CuTa2(P2O7)3 (P21/c) by r2SCAN+U => energy above the hull (EAH) 0.0 meV per atom, mass per unit volume 3.99 g cm⁻³, spin-orbit-corrected formation energy per atom -2.529 eV per atom
Zn2SiS4 (Fd-3m) by BEEF-vdW => volume per atom 18.4 Å3/atom
HfCrZn11 (C2/m) by r2SCAN meta-GGA => theoretical band gap including spin-orbit coupling 0.00 eV
Cu2MgRh4S8 (R-3m), negative charge carriers (e⁻) by r2SCAN with spin–orbit coupling (remark: The undoped crystal's own electrons and holes change the coefficient by 10 μV/K or more up to 10¹⁸ per cm³ at 300 K, up to 10¹⁹ at 600 K and up to 10²⁰ at 900 K, and the second set's often at heavier doping and lower temperature too. Those values hang on the gap, and on giving electrons and holes the same relaxation time. r2SCAN usually makes a gap too narrow. HSE06 gives these bands a gap of 0.98 eV) => Seebeck coefficient (1e+18 cm⁻³ doping, 300 K) -517 μV/K, Seebeck coefficient (1e+19 cm⁻³ doping, 300 K) -337 μV/K, Seebeck coefficient (1e+20 cm⁻³ doping, 300 K) -155 μV/K, Seebeck coefficient (1e+21 cm⁻³ doping, 300 K) -42 μV/K
BaSc2O4 (Pnma) by r2SCAN meta-GGA => mean Ba Bader volume 20.6 Å^3, mean Sc Bader volume 8.7 Å^3, mean O Bader volume 13.9 Å^3
TiZrBi (P4/nmm) by r2SCAN meta-GGA (remark: without LO-TO splitting) => top zone-centre optical mode 222 1/cm
Ag2ScInO4 (P-3m1), hydrogen interstitial defect by r2SCAN with HSE06 band edges => (+1/0) level relative to the valence band maximum 2.13 eV, donor ionization energy (+1/0) 0.05 eV
Hf4AuZnC2 (P-6m2) by r2SCAN meta-GGA => formation energy from the elements -0.69 eV per atom
WMo3Se2S6 (P-6m2) by r2SCAN+rVV10 shifted to the HSE06 gap => RI (long-wavelength limit) 3.49, electronic contribution to the dielectric constant 12.2, n at 589 nm 4.48, birefringence Δn at long wavelengths 0.775, birefringence value (Δn) at λ = 589 nm 1.754, lowest photon energy with direct absorption coefficient α_dir ≥ 1 μm⁻¹ 1.97 eV
Y2AgAu3In2 (P-4m2) by HSE06 hybrid DFT => density of electronic states g(E) within roughly 0.4 eV on either side of the Fermi level 0.326 states/eV per atom, Γ-point frequency of the computational cell's topmost phonon branch 169.5 1/cm, energy of mixing ΔE_mix (reference states: YAg2In and YAu2In, both in space group Fm-3m) -6.505 meV per atom
cubic AlP(110)/tetragonal CuInS2(110) junction, lattice match 2 by r2SCAN+rVV10 => interface separation work (W_sep) 0.80 J/m^2, closest atomic contact across the interface 2.17 Å, interface dipole energy 0.01 eV
SrSnWO6 (P-31c) by r2SCAN with spin–orbit coupling => Eg (r2SCAN+SOC) 3.06 eV
Y2PdS (Cmcm) by r2SCAN meta-GGA => volume per atom 22.0 Å3/atom
magnesium metavanadate (Amm2) by r2SCAN meta-GGA (remark: signs depend on the cell's orientation) => piezoelectric constant d15 3.7 pC/N, piezoelectric constant d24 -18.2 pC/N, piezoelectric constant d31 0.2 pC/N, piezoelectric constant d32 -3.5 pC/N, piezoelectric constant d33 6.3 pC/N
Mn2TaTe6 (C2/m) by r2SCAN+rVV10 => volume dependence of the magnetic moment, ∂ln m/∂ln V 0.43, bulk modulus (K) 30.6 GPa
SrSe3 (Pc) by r2SCAN+rVV10 => energy above the hull (EAH) 45 meV per atom, E_coh per atom 3.66 eV per atom, mass per unit volume 4.77 g cm⁻³
Tb3ZrAs4 (Cmmm) by DFT (PBEsol) => magnetization M 2.20 μ_B/atom
LiZnAsO4 (I-4) by r2SCAN+rVV10 (remark: doubtful: it includes the strain energy of another functional's geometry) => formation energy from the elements -1.79 eV per atom
SrAgAs (P63/mmc) by r2SCAN meta-GGA => volume per atom 24.9 Å3/atom [experiment: volume 24.55 Å³/atom (diffraction)]
Cu4ZrS4 (I-42m), under biaxial strain of -0.8% in the (110) plane by r2SCAN+D3(BJ) => theoretical min. direct gap 1.996 eV
AgCu2AsS4 (I-42m) by DFT (PBEsol) => frequency of the lowest Γ-point optical mode (negative values denote imaginary frequencies) 37.06 1/cm, lattice thermal conductivity at room temperature, averaged over x, y and z 1.657 W/(m K), κ_lat ⊥ c at room temperature 1.827 W/(m K), directionally averaged lattice thermal conductivity at room temperature without isotope scattering 1.662 W/(m K)
BaNb4O6 (P4/mmm) by r2SCAN meta-GGA => avg. Im ε_inter for λ from 800 to 2500 nm 7.4
tetragonal silver thiogallate, under uniaxial strain of +2.4% in the [110] direction by DFT (PBEsol) => volume per atom 21.1 Å3/atom [experiment: unstrained AgGaS2 (I-42d): volume 21.15 Å³/atom (diffraction)]
Ti5MnAl2 (I4/mmm) by r2SCAN meta-GGA => volume dependence of the magnetic moment, ∂ln m/∂ln V 5.17, bulk modulus (K) 98.1 GPa
film of orthorhombic PtO2(110) on tetragonal MgF2(110) by r2SCAN+rVV10 with HSE06 band edges => VBO (PtO2 relative to MgF2) 3.38 eV, CBO (PtO2 relative to MgF2) -4.14 eV
Ba2Se3 (C2/m) by r2SCAN+rVV10 => magnetization M 0.00 μ_B/atom
Nb2NiRh3 (Cmmm) by r2SCAN meta-GGA => avg. Im ε_inter for λ from 800 to 2500 nm 45
Y2NiAl4Ge2 (I4/mmm), under biaxial strain of -2.4% in the (110) plane by MS-B86bl => theoretical energy gap 0.00 eV
TaMoAu (P21/m) by r2SCAN meta-GGA => PDOS(EF) of tantalum 5d orbitals per eV per atom of Ta 1.03, PDOS(EF) of molybdenum 4d orbitals per eV per atom of Mo 0.57, PDOS(EF) of gold 5d orbitals per eV per atom of Au 0.12
Sc4InC2As (P-6m2) by r2SCAN meta-GGA => volume per atom 17.4 Å3/atom
TaCoSi (F-43m) by DFT-LDA => onset energy of strong light absorption (abs. coeff. 10/μm) 1.778 eV, reflectance R at λ = 589 nm 50.77 %, n at 589 nm 5.753, extinction coefficient at 589 nm 1.070, n at 193 nm 1.864, extinction coefficient at 193 nm 2.990
CrGeO3(OH) (Cc) by r2SCAN meta-GGA => bulk modulus K 200 GPa